Calculated properties

compound & space group & system & functional & remark & result & measured \\
\hline
beta-InSe & P63/mmc & sheet, 3 layers & SevenNet-0+D3(BJ) (machine-learned potential) & - & cleavage energy 0.3 J/m2 & - \\
alpha-CaF2 & - & - & PET-OMAD-S (machine-learned potential) & without LO-TO splitting & top optical phonon 317 cm-1 & highest zone-centre phonon = 320 cm⁻¹ (fluorite, Raman spectroscopy) \\
CaFeO4B & Pm, No. 6 & - & r2SCAN meta-GGA & - & density 3.62 g/cm³; energy above competing phases 54 meV/atom; cohesive energy 5.99 eV/atom & - \\
Sr3N2 & Immm, No. 71 & - & r2SCAN meta-GGA & - & energy of formation -0.6 eV/atom & Sr3N2 (phase not stated): formation enthalpy = -93.4 kcal/mol (298 K) \\
SnCa & Cmcm, No. 63 & - & DFT (PBEsol) & - & density of states within about 0.2 eV of the Fermi level 0.507 states/eV per atom; Drude plasma energy (mean over directions) 3.101 eV; resistivity times mean free path, ρλ (mean over directions) 25.31 10⁻¹⁶ Ω m² & - \\
La2Zr2As2O3 & I4/mmm & - & r2SCAN meta-GGA & - & shear modulus 36 GPa; Young's modulus 94 GPa & - \\
Cd2MgTe3 & P3m1, No. 156 & - & DFT (PBEsol) & - & lattice constant a 4.584 Å; lattice constant c 11.19 Å; density 5.153 g/cm³; mean distance to the nearest neighbour 2.799 Å & - \\
Fe4BeB & P4/mcc & transition: Curie & PBE linear response & - & Curie-Weiss temperature by linear response 1363 K; magnon bandwidth by linear response 687 meV; spin-wave stiffness by linear response 241 meV Å² & - \\
CoMnAs & Pnma, No. 62 & - & r2SCAN, from the Fermi surface & - & mean plasma frequency 1.31 eV & - \\
BeCoSi & Imm2, No. 44 & - & r2SCAN meta-GGA & - & density 5.48 g/cm³; energy above competing phases 22 meV/atom; cohesive energy 4.73 eV/atom; states at Fermi level 0.35 per eV per atom & - \\
MoNaO3F & C2/m, No. 12 & - & HSE06 hybrid DFT & - & volume 15 Å³/atom & - \\
Ni2In-type Rb2S & - & - & r2SCAN+rVV10 & - & density 3.55 g/cm³; energy above competing phases 29 meV/atom; cohesive energy 2.78 eV/atom & Rb2S (C1, Fm-3m): density = 2.912 g/cm³; Rb2S (Fm-3m): cohesive energy = 192 kcal/mol (298 K) \\
ZrP & Fm-3m, No. 225 & - & r2SCAN meta-GGA & - & share of sunlight that a flat surface absorbs 40 %; plasmonic quality −ε1/ε2 at 633 nm 0.07; reflectance at 633 nm 38 %; contrast of the reflectance between polarisations at 633 nm 0 points; ratio of the second-greatest to the greatest of the three principal plasma energies 1 & - \\
TiMoN & P3m1 & - & DFT (PBE) & - & volume 12 Å³/atom & - \\
Zn2As2O7 & C2/m, No. 12 & - & a calculation of effective masses (r2SCAN on HSE06's structure, without spin-orbit coupling) & - & mean hole mass 1.61 mₑ; density-of-states mass of the electrons 0.32 mₑ; electron mass in the lightest direction 0.31 mₑ; electron mass in the heaviest direction 0.33 mₑ; electrons' distance to the next band at their edge 4.56 eV; density-of-states mass of the holes 2.24 mₑ & - \\
LaRbS2 & R-3m, No. 166 & lattice parameters set to KLaS2 values & DFT-LDA & - & mean electron mass 0.55 m_e & - \\
SnCo2Na2Se5 & C2, No. 5 & - & BEEF-vdW & - & density 4.07 g/cm³ & - \\
TcTi2Na3O9 & P21/c, No. 14 & - & r2SCAN meta-GGA & - & volume 11 Å³/atom & - \\
zinc-blende GaP & F-43m & - & GW (G0W0@PBE) & - & theoretical band gap 2.2 eV & band gap = 2.26 eV (zinc blende, indirect) \\
Er4Ba3O9 & R3, No. 146 & gap: HSE06, wavelength: 589, thickness: 500 & DFT (PBE) & 4f levels left out & theoretical Kane energy of the transition across the least direct gap 1.13 eV & - \\
ordered Na0.75Li1.25O & P-43m, No. 215 & - & DFT (PBEsol) & - & density 2.203 g/cm³; mean distance to the nearest neighbour 2.135 Å; lattice constant a 5.019 Å; mean distance from Li to its 4 nearest neighbours 2.151 Å; mean distance from Na to its 4 nearest neighbours 2.215 Å & - \\
CdO & P42/mnm, No. 136 & - & DFT (PBEsol) & - & lowest optical phonon at the zone centre (negative if imaginary) 24.50 cm⁻¹ & - \\
CrFeO4 & P2/c, No. 13 & - & r2SCAN meta-GGA & - & energy of formation -1.7 eV/atom & - \\
PbBaRaTeO6 & I-4, No. 82 & - & HSE06 hybrid DFT & - & theoretical band gap 2.9 eV & - \\